Simulation summary

[PBEsol ΔSCF, scaled to measurement] Li4BaSrCaSi2N6 (No. 5): predicted lowest Ce³⁺ 4f → 5d excitation energy = 2.41 eV
[r²SCAN+U ΔSCF, scaled to measurement] GdLu2Al5O12 (No. 142): predicted lowest Ce³⁺ 4f → 5d excitation energy = 2.74 eV